DFT results

PET-OMat-S (machine-learned potential) gives Ir2NiAg2 [R-3m] an elastic modulus C44 of 50.65 GPa, a ν_VRH of 0.320, a longitudinal sound speed in the polycrystalline material of 4.367 km s⁻¹, a transverse elastic wave velocity in the polycrystal of 2.246 km s⁻¹ and a θ_D from the mean sound velocity of 303.9 K.
PBEsol predicts that AsVO4 [I41/amd, tetragonal] (remark: without LO-TO splitting) has a highest-frequency Γ mode without LO–TO splitting of 863 cm⁻¹.
r2SCAN gives ScMgAu2 [Fm-3m, cubic] (remark: metallic, and in good metals electrons carry most of the heat) an electron thermal conductivity k_e at 300 K (WF law) of 58 W/m-K, a bulk/shear modulus ratio of 2.77, a longitudinal sound velocity of 3.88 km s⁻¹, a transverse elastic wave velocity v_t of 1.91 km s⁻¹, a v_m of 2.15 km s⁻¹, a Debye temperature θ_D of 243 K and a κ_ph,min of 0.62 W/m-K.
r²SCAN with HSE06 band edges predicts that interstitial V in ScVO2(SeO3)2 [P21/c] has a charge-state transition level (2+/+) referenced to the VBM of 2.53 eV, a charge-state transition level (2+/+) under the CBM of 1.42 eV, a charge-state transition level (+/0) referenced to the VBM of 2.62 eV, a charge-state transition level (+/0) under the CBM of 1.34 eV, a charge-state transition level (0/-) referenced to the VBM of 2.87 eV and a charge-state transition level (0/-) under the CBM of 1.09 eV.
r2SCAN predicts that CeUCu2As2O2 [P4mm] has a μ_0M_s of 0.21 T and a spin polarization P at the Fermi energy of 76 %.
r2SCAN predicts that V6Mo [C2/m, monoclinic] has an average Bader charge of V of 0.19 e and an average Bader charge of Mo of -1.13 e.
r²SCAN+U shifted to the HSE06 gap predicts that GaCrV2O6 [R3, rhombohedral] has a theoretical absorption onset relative to the band gap of 0.05 eV, a direct absorption onset at α = 10 μm⁻¹ of 3.05 eV, an α_direct at λ = 589 nm of 0.00 per μm and an ideal solar cell efficiency for a 0.5 μm thick absorber with direct absorption only of 8.9 %.
r2SCAN gives Hf4Fe2Sn5 [P2/m, monoclinic] a net spin moment of 0.00 μB per atom.
optB88-vdW gives Mo2SiGe [P2/m, monoclinic] a mean density of states in a window of roughly ±0.2 eV centred on E_F of 0.839 states/eV per atom and a ⟨v_F⟩ of 5.205 10⁵ m/s.
r2SCAN gives Cd3Zn2Se2Te3 [R3m] (-1.5% biaxial strain in the (0001) plane) a softest optical mode frequency at q = 0 (negative if unstable) of 23.55 cm⁻¹.
r2SCAN gives silicon replacing germanium in PuGe3 [Pm-3m, cubic] (4.17% Si-doped) (remark: not the ground state) a mean density of states in a window of roughly ±0.4 eV centred on E_F of 0.878 states/eV per atom, a near-E_F spin polarization of 42.70 %, a cell spin magnetic moment of 39.45 μ_B and a largest atomic spin magnetic moment of 4.901 μ_B.
r2SCAN gives KV4O10 [Cmcm, orthorhombic] a ΔH_f of -2.55 eV per atom.
r²SCAN+rVV10 predicts that KNiAs [C2/m, monoclinic] has an average Bader charge of K of 0.77 e, an average Bader charge of Ni of -0.07 e and an average Bader charge of As of -0.70 e.
r²SCAN+rVV10 with HSE06 band edges gives PtGe(101) on top of Cu2CdSnTe4(101) (remark: this method failed a lab check: a barrier's change between two metals on one substrate) a Schottky barrier height for electrons of 0.31 eV and a Schottky barrier height for holes of 0.20 eV.
r²SCAN+U+rVV10 gives CuP2O6 [C2/c, monoclinic] a maximum on-site magnetic moment of 0.76 μ_B, a μ_0M_s of 0.00 T and an energy by which FM order is favored over the best competing order of -2 meV per magnetic atom.
r2SCAN predicts that Ca2AgIn8 [P4/mmm] has a R(450 nm) of 76 %, a R(550 nm) of 78 %, a R(633 nm) of 79 % and a R(650 nm) of 80 %.
r2SCAN predicts that Sr2EuNbO6 [P21/c, monoclinic] has a d_NN(Nb–O) of 2.00 Å, a d_NN(Eu–O) of 2.29 Å and a d_NN(Sr–O) of 2.51 Å.
r2SCAN predicts that Sc2ZrPd5 [Pbam] has a Sc 3d orbital occupancy per atom of 1.7, a Sc 3d-band center vs. E_F (occupied states) of -2.63 eV, a Zr 4d orbital occupancy per atom of 2.9, a Zr 4d-band center vs. E_F (occupied states) of -2.81 eV, a Pd 4d orbital occupancy per atom of 9.3 and a Pd 4d-band center vs. E_F (occupied states) of -3.52 eV.
r2SCAN predicts that ScTaIr2Sb2 [Pmn21] has a ΔH_f of -0.90 eV per atom.
r²SCAN+U predicts that the (100) surface of Cs3NiF7 [P4/mbm] (ending in Cs over F, from the bulk band edges) has an E_vac − E_CBM of 4.77 eV.
r2SCAN predicts that BaMg10Au2 [Fmmm] has an ε_1 at 633 nm of -19 and an ε″(633 nm) of 15.
r2SCAN predicts that LiCuZrSeS2 [Cmcm, orthorhombic] has an average Bader charge of Li of 0.92 e, an average Bader charge of Cu of 0.34 e, an average Bader charge of Zr of 2.11 e, an average Bader charge of Se of -1.04 e and an average Bader charge of S of -1.16 e.
G0W0@r²SCAN gives SnP2S6 [R3, rhombohedral] (geometry: r2SCAN-rVV10) a theoretical band gap of 2.46 eV. Measurements on it find a band gap of 2.3 eV (layered rhombohedral R3, single crystal, UV-Vis-NIR transmission).
PBEsol predicts that Cu2NiIn [Cmcm, orthorhombic] has a volume of 13.2 A^3/atom.
PBEsol gives Ga5PAs4 [I-4m2, tetragonal] (under biaxial strain of +1.6% in the (001) plane, other dimensions fixed) (remark: without LO-TO splitting) a highest-frequency Γ mode without LO–TO splitting of 336 cm⁻¹.
r2SCAN predicts that CaZn6Si2 [P4/mmm, tetragonal] has a L* of 83, a redness (a*) of 3, a CIE b* of 0.00 and a colour coordinate C* (CIELAB) of 3.
r2SCAN predicts that Pa3NpN7 [Cmcm, orthorhombic] has a μ_0M_s of 0.075 T.
r2SCAN predicts that Ti2V [P21/m, monoclinic] has a d_NN(Ti–V) of 2.65 Å.
r2SCAN gives Hf3CBi [Cmcm, orthorhombic] an EFG V_zz (C) of -0.48 ×10²¹ V/m², an electric field gradient asymmetry η at the carbon nucleus of 0.33, an EFG V_zz (Bi) of -7.00 ×10²¹ V/m², an electric field gradient asymmetry η at the bismuth nucleus of 0.09, an unsigned quadrupole coupling constant (QCC) of Bi of 71.4 MHz and a highest Bi NQR frequency of 11.9 MHz.
r²SCAN+rVV10 shifted to the HSE06 gap gives YAlSe3 [Pm] a theoretical absorption onset relative to the band gap of 0.04 eV, a direct absorption onset at α = 10 μm⁻¹ of 3.68 eV, an α_direct at λ = 589 nm of 0.00 per μm and an ideal solar cell efficiency for a 0.5 μm thick absorber with direct absorption only of 11.7 %.
PBEsol predicts that Au3Zn2Al [Cmmm, orthorhombic] (P = 10 GPa) (remark: without LO-TO splitting) has a highest-frequency Γ mode without LO–TO splitting of 289 cm⁻¹.
HSE06 gives a nitrogen–hydrogen defect pair (N_O–H_i) in θ-Al2O3 [C2/m, monoclinic] a metastable charge-state transition level (2+/+) referenced to the VBM of 0.97 eV, a metastable charge-state transition level (2+/+) under the CBM of 5.60 eV, a metastable charge-state transition level (+/0) referenced to the VBM of 0.55 eV, a metastable charge-state transition level (+/0) under the CBM of 6.02 eV, a metastable charge-state transition level (-/2-) referenced to the VBM of 4.73 eV and a metastable charge-state transition level (-/2-) under the CBM of 1.84 eV.